DFT results

compound, symmetry, theory, mean linear thermal expansion coefficient at 300 K [10⁻⁶/K], mean Grüneisen parameter at 300 K, heat capacity at constant pressure at 300 K [J/(mol K)], entropy at 298.15 K [J/(mol K)], measured
L12 lanthanum tristannide (LaSn3), -, PBEsol, 16.76, 2.046, 102.80, 190.40, linear thermal expansion coefficient 18.8 10⁻⁶/K (293 K)
cubic Na₄HF₃, No. 221, PET-OMAD-S (machine-learned potential), 40.07, 1.695, 178.80, 194.48, -
rock-salt RbBr, Fm-3m, PET-OMAD-S (machine-learned potential), 43.60, 1.673, 52.66, 108.84, "linear thermal expansion coefficient 36.98 10⁻⁶/K (rock-salt, single crystal, 270 K, interferometry), Grüneisen parameter 1.46 (NaCl structure, high-temperature limit), heat capacity 52.8 J/(mol K) (298.15 K, evaluated compilation), standard entropy 110 J/(mol K) (298.15 K, evaluated compilation)"
B1 barium oxide (BaO), -, PBE, 18.24, 2.126, 48.80, 74.28, "linear thermal expansion coefficient 12.8 10⁻⁶/K, Grüneisen parameter 1.631 (rock salt, 298 K), heat capacity 47.78 J/(mol K), standard entropy 70.2 J/(mol K) (298 K)"
P-Ti₃AlC, -, PBEsol, 6.118, 1.244, 103.80, 107.65, -
cubic tungsten (W), No. 229, PET-OMAD-S (machine-learned potential), 5.202, 1.828, 24.00, 33.85, "linear thermal expansion coefficient 4.5 10⁻⁶/K (α, bcc), Grüneisen parameter 1.62 (bcc, 298 K, from expansion, compressibility and heat capacity), heat capacity 24.8 J/(mol K) (293 to 373 K), standard entropy 33.5 J/(mol K) (bcc, 298 K)"
rocksalt cesium chloride (CsCl), No. 225, PBEsol, 36.19, 1.622, 51.80, 104.60, "CsCl (CsCl structure, Pm-3m): linear thermal expansion coefficient 45.6 10⁻⁶/K (270 K, optical interference); CsCl (CsCl type, Pm-3m): Grüneisen parameter 2.043 (286 K); CsCl (Pm-3m): heat capacity 52.48 J/(mol K) (300 K), standard entropy 24.18 cal/(mol K) (298 K)"
cubic barium chloride (BaCl2), No. 225, PET-OMAD-S (machine-learned potential), 30.51, 2.313, 77.31, 127.71, "BaCl2 (Pnma): heat capacity 75.1 J/(mol K) (298.15 K), standard entropy 123.7 J/(mol K) (298.15 K, evaluated compilation)"
minrecordite (CaZnC₂O₆), -, PBEsol, 8.863, 1.045, 161.1, 173.7, -
CsCl-type TiRu, -, PBEsol, 6.391, 1.673, 46.16, 52.40, -
NaCl-type strontium selenide (SrSe), -, PBE, 15.67, 1.499, 49.64, 83.44, -
HfZrC2, P4/mmm, PBEsol, 5.410, 1.595, 75.72, 71.48, -
β-LiPb, -, PBE, 29.17, 1.614, 49.72, 85.52, -
B1 calcium selenide (CaSe), -, LDA, 13.62, 1.454, 48.20, 67.82, "heat capacity 11.5 cal/(mol K) (298.15 K), standard entropy 67 J/(mol K) (single crystal, 298 K)"
cubic ordered YSe₀.₂₅S₀.₇₅, No. 221, PET-OMAD-S (machine-learned potential), 9.835, 1.504, 46.86, 62.36, -
B4As3N, P-43m, PBEsol, 4.463, 0.968, 129.68, 107.20, -